DFT results

r2SCAN with spin–orbit coupling predicts that MnNi₇As₂Te₂ in #139 has a spin magnetization of 0.28 T.

HSE gives FeThCl6 in C2/c a computed E_g (direct) of 3.79 eV and a computed band gap with SOC of 3.77 eV.

r2SCAN+U and HSE06 predicts that Ni(BF₄)F in #15 has a strongest IR peak position of 1051 cm^-1, an intensity of the strongest IR band of 839 km/mol, a total intensity of the IR-active modes of 2844 km/mol and a maximum polar LO phonon wavenumber of 1175 cm^-1.

r2SCAN with HSE06 band edges gives Ag_C in diamond (C) a transition level ε(2+/1+) measured from the VBM of 0.61 eV, a transition level ε(2+/1+) measured down from the CBM of 4.70 eV, a transition level ε(1+/0) measured from the VBM of 2.06 eV, a transition level ε(1+/0) measured down from the CBM of 3.24 eV, a transition level ε(0/1-) measured from the VBM of 3.09 eV and a transition level ε(0/1-) measured down from the CBM of 2.21 eV.

r2SCAN+U predicts that MgMnF₆ in #148 has a computed E_g (direct) of 3.56 eV.

r²SCAN predicts that Nb2Co2Ni in Immm has a mean atoms-in-molecules (AIM) basin volume for Nb of 14.2 Å³, a mean atoms-in-molecules (AIM) basin volume for Co of 13.3 Å³ and a mean atoms-in-molecules (AIM) basin volume for Ni of 13.1 Å³.

HSE06 with spin–orbit coupling gives holes in K5CuSb2 in R-3m a largest ratio of power factor to scattering time at 300 K of 5.2 ×10¹⁰ W/(m K² s), a largest ratio of power factor to scattering time at 600 K of 12 ×10¹⁰ W/(m K² s) and a largest ratio of power factor to scattering time at 900 K of 16 ×10¹⁰ W/(m K² s).

r2SCAN and r2SCAN+rVV10 predicts that Bi₂Te₃ in #160 has an ε_inf of 19.1, an ionic dielectric constant of 21.5, a real part of the refractive index of 4.37, a birefringence Δn of 0.679, a sub-bandgap reflectance of 0.393 and an electronic polarizability α_e of 36.3 Å³ per formula unit. As measured, Bi2Te3 (R-3m) has an electronic permittivity of 85 (in the basal plane). As measured, Bi2Te3 (phase not stated) has a refractive index of 9.2 (mean over infrared transmission region).

r2SCAN+rVV10 predicts that C₈H₁₀K₄O₁₃ in #5 has a shear modulus of 10.2 GPa, an E of 27.3 GPa, a ν of 0.34, a theoretical density of 2.07 g cm⁻³, a hydrostatic bulk modulus of 28.0 GPa and a universal anisotropy index A^U of 1.4.

r2SCAN+rVV10 gives BiSb₃Te₃S₃ in #8 (remark: has imaginary modes; without LO-TO splitting) a maximum zone-center phonon frequency (no LO-TO splitting) of 258 cm^-1.

GGA-PBEsol predicts that perovskite SrFeO₃ (biaxially strained by +2% in the (111) plane) has a total magnetic moment per atom of 0.7 μ_B/atom. When unstrained SrFeO3 (Pm-3m) is measured, the saturation moment per atom is 0.7 μB (in a saturating field, 4 K, pulsed-field magnetization along [111]).

r²SCAN predicts that AcPuN₂Br in #11 has an energy above the convex hull of 9 meV atom⁻¹, an E_coh per atom of 5.27 eV per atom, a theoretical density of 7.88 g cm⁻³ and a heat of formation with spin-orbit effects included of -1.755 eV per atom.

r²SCAN gives Ba2MgSn6 in P-3m1 a CIELAB lightness L* of 82, an a* of -1, a colour coordinate b* of 1 and a CIELAB chroma C* of 1.

DD-RSH-CAM predicts that Mo_V in Zn₂VN₃ in #36 (remark: further charges may be stable) has a transition level ε(1+/0) measured from the VBM of 2.18 eV.

r²SCAN predicts that MnCu₂ in #51 has a cell volume per atom of 12 Å3/atom.

r²SCAN gives the Ca₅Ag₃/Si(001) contact a specific interfacial energy of -0.36 J/m².

r²SCAN predicts that CsMnS₂ in #12 has a Néel transition temperature of 133 K, a molecular-field ordering temperature of 1180 K and a paramagnetic Curie temperature θ_p of -1370 K.

r²SCAN predicts that La3Ga3Al2SnO14 in P321 has a stiffness matrix element C11 of 189 GPa, a stiffness matrix element C12 of 104 GPa, a stiffness matrix element C13 of 104 GPa, a stiffness matrix element C33 of 263 GPa, a stiffness matrix element C44 of 53.0 GPa and a stiffness matrix element C14 of -6.7 GPa.

HSE06 with spin–orbit coupling gives AgP3Se6 in C2 an undoped Seebeck coefficient along the best-conducting direction at 900 K of 111 μV/K, an intrinsic thermopower along the second most conductive direction at 900 K of -53 μV/K and a 900 K undoped thermopower along the axis of third-highest σ of -24 μV/K.

HSE predicts that ZrTa₂C in #194 (remark: without LO-TO splitting) has a maximum zone-center phonon frequency (no LO-TO splitting) of 654 cm^-1.

HSEsol predicts that Ba₃Bi₂TeO₉ in #165 has a lattice parameter a of 6.151 angstrom and a length of lattice vector c of 14.613 angstrom. Experiment gives it a = 6.183, c = 14.864 Å (diffraction).

r2SCAN+rVV10 gives C18H20N2NiO4 in P-1 a stiffness matrix element C45 of -0.5 GPa, a stiffness matrix element C46 of -3.3 GPa and a stiffness matrix element C56 of 0.9 GPa.

r²SCAN gives Sr₃Mg₄Sn₄ in #71 a reflectivity (450 nm) of 62 %, a reflectivity (550 nm) of 59 %, a reflectivity (633 nm) of 54 % and a reflectivity (650 nm) of 53 %.

r2SCAN+rVV10 predicts that Cu2(SeH)Se in C2/m has an average net Bader charge per Cu atom of 0.44 e, an average net Bader charge per H atom of -0.07 e and an average net Bader charge per Se atom of -0.41 e.